With DFT (r2SCAN), we obtain for Au1 Cu3 O4 (P-6m2) a calculated band gap of 0.0 eV.
Calculations on a (100) slab of Cr1 S3 Sm1 (Pnma) (S-terminated, with Sm beneath, from the bulk band edges) with DFT (r2SCAN) (remark: 4f levels left out) yield a surface electron affinity of 5.1 eV.
With DFT (r2SCAN), we obtain for TaNb3N4 (P63/mmc) a formation energy of -1.3 eV per atom.
Calculations on At1 Cl4 Rb5 (C2/m) with r²SCAN+rVV10 yield a nearest neighbours (Rb–Cl) of 3.24 Å and a nearest neighbours (Rb–At) of 3.56 Å.
Calculations on Ga1 Ni4 Sc5 (P4/mmm) with DFT (r2SCAN) yield a unscreened plasma energy of free electrons of 5.18 eV, a least unscreened plasma energy over polarisations of 4.44 eV, a lowest plasmon of 13.66 eV, a sunlight absorbed by an opaque piece of 44 %, a daylight through a 10 nm film of 39 % and a width of hyperbolic range of 0.00 eV.
With BLYP, we obtain for MgCd3SeTe3 (R3m) a hole mass (harmonic mean over directions) of 0.214 m_e.
With DFT (r2SCAN), we obtain for Mg8Ni2Pd (C2/m) a nearest neighbours (Mg–Ni) of 2.62 Å and a nearest neighbours (Mg–Pd) of 2.71 Å.
Calculations on a (110) slab of Ga1 Li1 Pt1 Zr1 (F-43m) (11.1 Å film) with DFT (r2SCAN) yield a mean distance to the nearest neighbour of 2.632 Å, a distance between the film's outermost nuclei of 11.62 Å and a shortest distance between two atoms of 2.558 Å.
Calculations on CaCrP2O7 (P-1) (temperature: 600) with Boltzmann equation in PET-OMat, on a structure that the potential relaxed and DFT didn't yield a mean width of the phonons, as a share of their frequency, at 600 K by the Boltzmann equation in a learned potential of 10.48 %.
Calculations on Au1 H4 Rb1 (C2/c) with DFT (r2SCAN) yield a mean phonon frequency (Rb) of 66 cm-1, a mean phonon frequency (Au) of 63 cm-1 and a mean phonon frequency (H) of 1085 cm-1.
Calculations on Al2 Hf1 N4 Zn1 (I-42m) with BEEF-vdW yield a shear modulus (Hill average) of 75.27 GPa, a Young's modulus (Hill average) of 196.2 GPa, an elastic constant C11 of 217.7 GPa, an elastic constant C12 of 133.8 GPa and an elastic constant C13 of 135.8 GPa.
Calculations on MgInMoO4 (Imma) with r²SCAN+U and HSE06 yield a static dielectric constant of 9.
With DFT (r2SCAN), we obtain for Cr1 Sb5 Ti10 (I422) a mean Bader charge (Ti) of 0.95 e, a mean Bader charge (Cr) of -0.93 e and a mean Bader charge (Sb) of -1.72 e.
With r²SCAN+rVV10, we obtain for C<sub>7</sub>H<sub>4</sub>CdN<sub>4</sub>O<sub>3</sub> (P2<sub>1</sub>/c) a bulk modulus of 28 GPa.
With r²SCAN shifted to the HSE06 gap, we obtain for Fe1 I3 O9 (P6<sub>3</sub>) an onset of direct absorption at 1 per μm of 3.81 eV, a calculated onset above band gap of 0.07 eV, an onset of direct absorption at 10 per μm of 4.09 eV, a direct absorption at 589 nm of 0.00 per μm and an efficiency of an ideal solar cell 0.5 μm thick by direct absorption of 0.2 %.
As measured, Na3PS4 (P-421c) has a = 6.956, c = 7.088 Å (tetragonal, powder XRD). Calculations on α-Na<sub>3</sub>PS<sub>4</sub> with OFR2 yield a lattice constant a of 6.862 Å and a lattice constant c of 7.013 Å.